[PET-OMAD-S (machine-learned potential)] KCdBi [P4/nmm] (remark: without LO-TO splitting): highest-frequency Γ mode without LO–TO splitting = 127 cm⁻¹
[GFN1-xTB (tight binding)] hexagonal diamond Si [P63/mmc], +2.25% shear strain between [1-100] and [11-20] (remark: without LO-TO splitting): highest-frequency Γ mode without LO–TO splitting = 442 cm⁻¹ [experimental value: unstrained Si (4-layer polytype, P63/mmc): highest zone-centre phonon 516 cm⁻¹ (powder, Raman at room temperature)]
[PBEsol] WMoRhAl5 [P4/mmm] (remark: without LO-TO splitting): highest-frequency Γ mode without LO–TO splitting = 368 cm⁻¹
[r²SCAN] HfZr2TiN4 [I-4m2] (remark: without LO-TO splitting): highest-frequency Γ mode without LO–TO splitting = 541 cm⁻¹
[rigid-ion Morse (force field)] MgZnO2 [R3m], +1.5% biaxial strain in the (0001) plane, other dimensions held (remark: without LO-TO splitting): highest-frequency Γ mode without LO–TO splitting = 623 cm⁻¹
[PBEsol] YScAlN3 [P3m1] (remark: without LO-TO splitting): highest-frequency Γ mode without LO–TO splitting = 660 cm⁻¹
[PBEsol] GaInBP3 [P3m1] (remark: without LO-TO splitting): highest-frequency Γ mode without LO–TO splitting = 719 cm⁻¹
[PBEsol] SrZnSbF [P4/nmm] (remark: without LO-TO splitting): highest-frequency Γ mode without LO–TO splitting = 259 cm⁻¹
[PET-OMAD-S (machine-learned potential)] LaCdGe [P63mc] (remark: without LO-TO splitting): highest-frequency Γ mode without LO–TO splitting = 214 cm⁻¹
[r²SCAN+D4] Ti2O3(C2O4) [C2/m] (remark: without LO-TO splitting): highest-frequency Γ mode without LO–TO splitting = 1692 cm⁻¹
[PBEsol] B2 IrAl [Pm-3m] (remark: without LO-TO splitting): highest-frequency Γ mode without LO–TO splitting = 294 cm⁻¹
[r²SCAN] K2Si4O9 [C2] (remark: without LO-TO splitting): highest-frequency Γ mode without LO–TO splitting = 1176 cm⁻¹ [experimental value: K2Si4O9 (P-1): highest zone-centre phonon 1154 cm⁻¹ (powder, micro-Raman)]
[r²SCAN] TaWN [P3m1] (remark: without LO-TO splitting): highest-frequency Γ mode without LO–TO splitting = 526 cm⁻¹
[r²SCAN+rVV10] 3R-ZrCl2 [R3m] (remark: without LO-TO splitting): highest-frequency Γ mode without LO–TO splitting = 343 cm⁻¹
[SevenNet-0 (machine-learned potential)] L12 Ni3Ge, at 4 GPa (remark: without LO-TO splitting): highest-frequency Γ mode without LO–TO splitting = 242 cm⁻¹
[MACE-MPA-0 (machine-learned potential)] TaNbP2 [P-6m2] (remark: without LO-TO splitting): highest-frequency Γ mode without LO–TO splitting = 250 cm⁻¹
[MACE-MPA-0 (machine-learned potential)] β′-CuZn (remark: without LO-TO splitting): highest-frequency Γ mode without LO–TO splitting = 188 cm⁻¹
[PET-OMAD-S (machine-learned potential)] cubic Li2S, +4.5% shear strain between [110] and [001] (remark: without LO-TO splitting): highest-frequency Γ mode without LO–TO splitting = 388 cm⁻¹ [experimental value: unstrained Li2S (Fm-3m): highest zone-centre phonon 373 cm⁻¹ (powder, Raman spectroscopy)]
[MACE-MPA-0 (machine-learned potential)] rock-salt ScSb [Fm-3m], +1% biaxial strain in the (110) plane, other dimensions held (remark: without LO-TO splitting): highest-frequency Γ mode without LO–TO splitting = 190 cm⁻¹
[PBEsol] fluorite-type NiSi2, +1.5% shear strain between [001] and [110] (remark: without LO-TO splitting): highest-frequency Γ mode without LO–TO splitting = 336 cm⁻¹
[PBE] rhombohedral Sb [R-3m], +2% biaxial strain in the (0001) plane (remark: without LO-TO splitting): highest-frequency Γ mode without LO–TO splitting = 138 cm⁻¹ [experimental value: unstrained Sb (A7 (Sb-I), R-3m): highest zone-centre phonon 149.8 cm⁻¹ (300 K, Raman spectroscopy)]
[PBEsol] 2H-GeC, +1% biaxial strain in the (0001) plane (remark: without LO-TO splitting): highest-frequency Γ mode without LO–TO splitting = 754 cm⁻¹
[CHGNet 0.3.0 (machine-learned potential)] hcp Hf, at 2 GPa (remark: without LO-TO splitting): highest-frequency Γ mode without LO–TO splitting = 89 cm⁻¹
[PBEsol] zinc-blende CdS [F-43m], -1.2% biaxial strain in the (001) plane (remark: without LO-TO splitting): highest-frequency Γ mode without LO–TO splitting = 242 cm⁻¹ [experimental value: CdS (F-43m): highest zone-centre phonon 246 cm⁻¹ (film, 4.1 nm, 100 K, in situ resonant Raman)]
[SevenNet-l3i5 (machine-learned potential)] TaMoCAs [P3m1] (remark: without LO-TO splitting): highest-frequency Γ mode without LO–TO splitting = 610 cm⁻¹
[PET-OMAD-S (machine-learned potential)] antiperovskite Ti3InC (remark: without LO-TO splitting): highest-frequency Γ mode without LO–TO splitting = 653 cm⁻¹
[r²SCAN] Na2TlTaSe4 [Fmm2] (remark: without LO-TO splitting): highest-frequency Γ mode without LO–TO splitting = 273 cm⁻¹
[r²SCAN+rVV10] NaTaMoO6 [Cm] (remark: without LO-TO splitting): highest-frequency Γ mode without LO–TO splitting = 959 cm⁻¹
[PET-OMAD-S (machine-learned potential)] ZnTe (remark: without LO-TO splitting): highest-frequency Γ mode without LO–TO splitting = 184 cm⁻¹ [experimental value: highest zone-centre phonon 177 cm⁻¹ (zinc blende, single crystal, 300 K, off-resonance Raman)]
[PBEsol] Ti2Cd [I4/mmm], +1.6% biaxial strain in the (001) plane (remark: without LO-TO splitting): highest-frequency Γ mode without LO–TO splitting = 272 cm⁻¹
[PET-MAD-S 1.6 (machine-learned potential)] HfGe2SiO8 [Immm] (remark: without LO-TO splitting): highest-frequency Γ mode without LO–TO splitting = 898 cm⁻¹
[AM05] TiWRuAl [F-43m] (remark: without LO-TO splitting): highest-frequency Γ mode without LO–TO splitting = 336 cm⁻¹